Al1 Pt1 Sc1 (#62)
functional: PET-OMat, quasi-harmonic to first order, at constant pressure, on a structure that the potential relaxed and DFT didn't
heat capacity at constant pressure at 300 K by a learned potential: 70.2 J/(mol K)

SrGaGeH (P3m1)
functional: PET-OMAD-S (machine-learned potential)
entropy at 298.15 K: 118.92 J/(mol K)

ordered Ga₀.₂₅Sc₀.₂₅In₀.₅N (#166)
functional: PBEsol
entropy at 298.15 K: 42.94 J/(mol K)

L11 NiCu
functional: PET-OMAD-S (machine-learned potential)
entropy at 298.15 K: 57.40 J/(mol K)

alpha-Ga₂O₃ (#167)
functional: PBEsol
lowest optical phonon at the zone centre (negative if imaginary): 150.9 cm⁻¹
mean linear thermal expansion coefficient at 300 K: 6.999 10⁻⁶/K
mean Grüneisen parameter at 300 K: 1.424
heat capacity at constant pressure at 300 K: 94.90 J/(mol K)
entropy at 298.15 K: 84.20 J/(mol K)
measured: linear thermal expansion coefficient = 11 10⁻⁶/K (α (corundum), powder, along c); Ga2O3 (C2/m): heat capacity = 91.8 J/(mol K) (298 K); Ga2O3 (β, monoclinic, C2/m): standard entropy = 85 J/(mol K)

F3 Sr1 Tl1 (#129)
functional: a learned potential, harmonic, on a structure that the potential relaxed and DFT didn't
ratio of the lowest phonon gap's upper edge to its lower (1 if there is no gap) by a learned potential: 1
zero-point energy by a learned potential: 34.3 meV per atom
vibrational entropy at 298 K by a learned potential: 166.0 J/(mol K)

zinc-blende InSb
functional: PET-OMAD-S (machine-learned potential)
mean linear thermal expansion coefficient at 300 K: 0.057 10⁻⁶/K
mean Grüneisen parameter at 300 K: 0.007
heat capacity at constant pressure at 300 K: 48.34 J/(mol K)
entropy at 298.15 K: 87.66 J/(mol K)
measured: linear thermal expansion coefficient = 5 10⁻⁶/K (293 K, provisional recommended value), Grüneisen parameter = 0.56 (high-temperature value, thermal expansion), heat capacity = 12.3 cal/(mol K) (298 K, calorimetry), standard entropy = 86.2 J/(mol K) (298.15 K)

B2 Ir3 Tm1 (#191)
functional: r2SCAN, quasi-harmonic to first order, at constant pressure, with the electrons' part, if any
heat capacity at constant pressure at 300 K by r2SCAN: 133.8 J/(mol K)

SrAlSiH (P3m1)
functional: PET-OMAD-S (machine-learned potential)
entropy at 298.15 K: 91.00 J/(mol K)

As2 Sr1 Zn2 (#164), element: Sr
functional: r2SCAN, harmonic
ratio of the lowest phonon gap's upper edge to its lower (1 if there is no gap) by r2SCAN: 1
zero-point energy by r2SCAN: 25.6 meV per atom
vibrational entropy at 298 K by r2SCAN: 187.5 J/(mol K)
mean frequency of Sr's vibrations by r2SCAN: 116 cm⁻¹
mean force constant of Sr by r2SCAN: 76 N/m
root-mean-square displacement of Sr along one axis at 0 K by r2SCAN: 0.0428 Å

rock-salt ZrN (#225)
functional: PBEsol
mean linear thermal expansion coefficient at 300 K: 6.084 10⁻⁶/K
mean Grüneisen parameter at 300 K: 1.775
heat capacity at constant pressure at 300 K: 39.92 J/(mol K)
entropy at 298.15 K: 37.32 J/(mol K)
measured: linear thermal expansion coefficient = 7.03 10⁻⁶/K (ceramic, mean up to this temperature), heat capacity = 9.65 cal/(mol K) (298.15 K, low-temperature calorimetry), standard entropy = 38.9 J/(mol K) (cubic, 298 K)

B1 Ga1 P2 (#115)
functional: PET-OMAD-S (machine-learned potential)
entropy at 298.15 K: 75.04 J/(mol K)

B1 Sc3 Sn1 (#221)
functional: PET-OMAD-S (machine-learned potential)
lowest optical phonon at the zone centre (negative if imaginary): 127.0 cm⁻¹
mean linear thermal expansion coefficient at 300 K: 8.437 10⁻⁶/K
mean Grüneisen parameter at 300 K: 1.145
heat capacity at constant pressure at 300 K: 109.95 J/(mol K)
entropy at 298.15 K: 139.50 J/(mol K)

K1 Ta1 Te2 (#160), element: Te
functional: r2SCAN+rVV10, harmonic, at constant volume
harmonic heat capacity at 298 K by r2SCAN: 96.4 J/(mol K)

Al1 Na1 Si1 (#129), at p = 4 GPa
functional: PET-OMAD-S (machine-learned potential)
entropy at 298.15 K: 77.43 J/(mol K)

ordered Hf₀.₇₅Zr₀.₂₅C (#221)
functional: PBEsol
mean linear thermal expansion coefficient at 300 K: 5.366 10⁻⁶/K
mean Grüneisen parameter at 300 K: 1.596
heat capacity at constant pressure at 300 K: 37.86 J/(mol K)
entropy at 298.15 K: 37.28 J/(mol K)

Na4Br3Cl (Pm-3m)
functional: PBEsol
mean linear thermal expansion coefficient at 300 K: 40.76 10⁻⁶/K
mean Grüneisen parameter at 300 K: 1.749
heat capacity at constant pressure at 300 K: 206.08 J/(mol K)
entropy at 298.15 K: 332.40 J/(mol K)

Ta2ReTc (Fm-3m)
functional: PBEsol, harmonic
ratio of the lowest phonon gap's upper edge to its lower (1 if there is no gap) by PBEsol: 1
zero-point energy by PBEsol: 31.7 meV per atom
vibrational entropy at 298 K by PBEsol: 126.4 J/(mol K)

F2 Gd3 O4 Rb1 (#11)
functional: a learned potential, harmonic, on a structure that the potential relaxed and DFT didn't
ratio of the lowest phonon gap's upper edge to its lower (1 if there is no gap) by a learned potential: 1.06
zero-point energy by a learned potential: 47.1 meV per atom
vibrational entropy at 298 K by a learned potential: 273 J/(mol K)

As3 Ba2 Bi1 Mg4 (#8)
functional: PBEsol
mean linear thermal expansion coefficient at 300 K: 13.31 10⁻⁶/K
mean Grüneisen parameter at 300 K: 1.273
heat capacity at constant pressure at 300 K: 240.4 J/(mol K)
entropy at 298.15 K: 369.0 J/(mol K)

Ag2 Ge2 Sr1 (#139)
functional: PET-OMAD-S (machine-learned potential)
lowest optical phonon at the zone centre (negative if imaginary): 50.57 cm⁻¹
mean linear thermal expansion coefficient at 300 K: 21.50 10⁻⁶/K
mean Grüneisen parameter at 300 K: 2.245
heat capacity at constant pressure at 300 K: 126.15 J/(mol K)
entropy at 298.15 K: 210.35 J/(mol K)

Pb1 Y1 (#63)
functional: r2SCAN, harmonic, at constant volume
harmonic heat capacity at 298 K by r2SCAN: 48.8 J/(mol K)

Al2 Ir1 Rh1 (#123)
functional: PBEsol
mean linear thermal expansion coefficient at 300 K: 8.192 10⁻⁶/K
mean Grüneisen parameter at 300 K: 2.007
heat capacity at constant pressure at 300 K: 91.00 J/(mol K)
entropy at 298.15 K: 104.56 J/(mol K)

Ga1 N4 Sb1 Zn2 (#82), element: Sb
functional: PBEsol, harmonic
ratio of the lowest phonon gap's upper edge to its lower (1 if there is no gap) by PBEsol: 1.5
zero-point energy by PBEsol: 68.8 meV per atom
vibrational entropy at 298 K by PBEsol: 155.2 J/(mol K)
mean frequency of Sb's vibrations by PBEsol: 205 cm⁻¹
mean force constant of Sb by PBEsol: 452 N/m
root-mean-square displacement of Sb along one axis at 0 K by PBEsol: 0.0305 Å

Ga2 K4 Sb3 Zn3 (#187)
functional: PET-OMAD, quasi-harmonic to first order, at constant pressure (on a structure that the potential relaxed and DFT didn't)
heat capacity at constant pressure at 300 K by a learned potential: 301 J/(mol K)

I1 K1 O3 (#19)
functional: a learned potential, harmonic, on a structure that the potential relaxed and DFT didn't
ratio of the lowest phonon gap's upper edge to its lower (1 if there is no gap) by a learned potential: 1.46
zero-point energy by a learned potential: 55.4 meV per atom
vibrational entropy at 298 K by a learned potential: 143.5 J/(mol K)
measured: I1 K1 O3 (P1): standard entropy = 152 J/(mol K) (298.15 K, evaluated compilation)

NaGaO2 (R-3m)
functional: PBEsol, harmonic
ratio of the lowest phonon gap's upper edge to its lower (1 if there is no gap) by PBEsol: 1
zero-point energy by PBEsol: 60.8 meV per atom
vibrational entropy at 298 K by PBEsol: 75.6 J/(mol K)
harmonic heat capacity at 298 K by PBEsol: 80.0 J/(mol K)

Ca1 F7 La1 Pb1 (#44)
functional: PET-MAD, quasi-harmonic to first order, at constant pressure (on a structure that the potential relaxed and DFT didn't)
heat capacity at constant pressure at 300 K by a learned potential: 242 J/(mol K)

Nd3Cu4Sn4 (Immm)
functional: r2SCAN, harmonic
vibrational entropy at 298 K by r2SCAN: 451 J/(mol K)
lowest phonon among the waves that double the cell (negative if imaginary) by r2SCAN: 42 cm⁻¹
highest phonon at Γ without the LO shift by r2SCAN: 194 cm⁻¹
mean phonon frequency by r2SCAN: 118 cm⁻¹
zero-point energy by r2SCAN: 22.0 meV per atom
most imaginary phonon (negative, or 0 if there is none) by r2SCAN: 0 cm⁻¹

ordered CdTe₀.₅S₀.₅ (#8)
functional: PBEsol
mean Grüneisen parameter at 300 K: 0.385
heat capacity at constant pressure at 300 K: 47.76 J/(mol K)
entropy at 298.15 K: 85.30 J/(mol K)

spinel Co2TiO4 (Fd-3m)
functional: harmonic phonons (r2SCAN+U+rVV10, with PBEsol+U's Born charges)
ratio of the lowest phonon gap's upper edge to its lower (1 if there is no gap) by r2SCAN+U: 1.24
zero-point energy by r2SCAN+U: 66.1 meV per atom
vibrational entropy at 298 K by r2SCAN+U: 128.1 J/(mol K)
harmonic heat capacity at 298 K by r2SCAN+U: 135.1 J/(mol K)
measured: heat capacity = 160.48 J/(mol K) (298 K)

TmCuO3 (R3c)
functional: PBEsol, harmonic
ratio of the lowest phonon gap's upper edge to its lower (1 if there is no gap) by PBEsol: 1.14
zero-point energy by PBEsol: 58.2 meV per atom
vibrational entropy at 298 K by PBEsol: 110.5 J/(mol K)